r2SCAN meta-GGA gives intermetallic PdCu2Sn4 (space group R-3m) a bulk elastic modulus of 87 GPa.

r2SCAN meta-GGA gives Pd7SbP2 (space group I4/mmm) (remark: metallic, and in good metals electrons carry most of the heat) a bulk-to-shear modulus ratio of 5.28, a longitudinal sound velocity of 4.57 km/s, a shear-wave speed c_s of 1.78 km/s, an average speed of sound of 2.02 km/s, a Θ_D of 240 K and a κ_min of 0.72 W/(m·K).

r2SCAN meta-GGA gives WO3 (tungsten trioxide) (space group P-421m) an electron effective mass in the ab plane of 0.26 m_e. Experiment gives WO3 (P21/c) an electron mass of 0.9 m_e (298 K, approximate value).

r2SCAN meta-GGA predicts that Zr9C2N4 (space group P-3c1) has a ρ of 6.75 g/cm3, a signed distance to the hull of all other phases (positive above) of 103 meV/atom, a cohesive energy of 7.00 eV/atom and an electronic density of states at the Fermi level N(E_F) of 0.72 per eV per atom.

r2SCAN meta-GGA gives intermetallic BaMgAu4In2 (space group R-3m) a width of the hyperbolic region of 0.00 eV and an avg. Im ε_inter for λ from 800 to 2500 nm of 32.

r²SCAN with HSE06 band edges predicts that Vac_O in Ruddlesden–Popper Ba3Sn2O7 (on the 2b lattice site at 0, 0, 0.5) (remark: further charges may be stable) has an unpaired electron number in the q = +2 state of 0.00, an unpaired electron number in the q = +1 state of 1 and an unpaired electron number in the q = 0 state of 0.00.

HSE06+BSE predicts that Br3 F1 (space group Cmc21) (under 4 GPa pressure) has an E_B of the lowest-lying direct exciton of 0.957 eV.

r²SCAN+rVV10 predicts that BiP5 (bismuth phosphide) (space group P21/m) (remark: with spin-orbit coupling) has a signed distance to the hull of all other phases (positive above) of 68 meV/atom.

r2SCAN meta-GGA predicts that BaRhIn (space group P213) has an interband ε_2 at 0.5 eV of 92, an interband ε_2 at 0.75 eV of 22, an interband ε_2 at 1 eV of 19, an interband ε_2 at 1.25 eV of 20, an interband ε_2 at 1.5 eV of 21 and an interband ε_2 at 2 eV of 14.

r2SCAN meta-GGA gives CaLaAgSi3 (space group Fmmm) an interband ε_2 at 3 eV of 16 and an interband ε_2 at 5 eV of 8.7.

r²SCAN+rVV10 gives CaZrBi2 (space group R-3m) a Zr–Bi nearest-neighbor distance of 3.01 Å and a Ca–Bi nearest-neighbor distance of 3.18 Å.

vdW-DF2 gives TiOCl (titanium(III) oxychloride) (space group Pmmn) a cell volume per atom of 18 Å3/atom. Measurements on it find a volume of 17.06 Å³/atom (diffraction).

HSE06 hybrid DFT gives Br2 I4 Na1 U1 (space group C2) a calculated energy gap of 2.0 eV.

r2SCAN meta-GGA predicts that K3Ba2NpO6 (potassium barium neptunium oxide) (space group C2/m) has a m_e* at 5° from the (100) plane normal of 6.0 m_e, an effective mass m_n* for electrons 5° away from the c axis of 17 m_e and an electron m* (∥ b) of 20 m_e.

r2SCAN meta-GGA predicts that Cd2HfO4 (cadmium hafnium oxide) (space group Cmmm) has an effective mass of electrons of 0.28 m_e.

GGA-PBEsol predicts that TaZnGa2 (space group P4/mmm) has a minimum optical phonon frequency ω_min at the Γ point (imaginary modes negative) of 120.9 cm⁻¹, a 300 K lattice-scattering resistivity in the basal plane of 21.34 μΩ cm, a phonon-induced electrical resistivity in the c direction at 300 K of 19.31 μΩ cm, an EPC constant λ of 0.844 and an electronic mean free path at T = 300 K of 4.755 nm.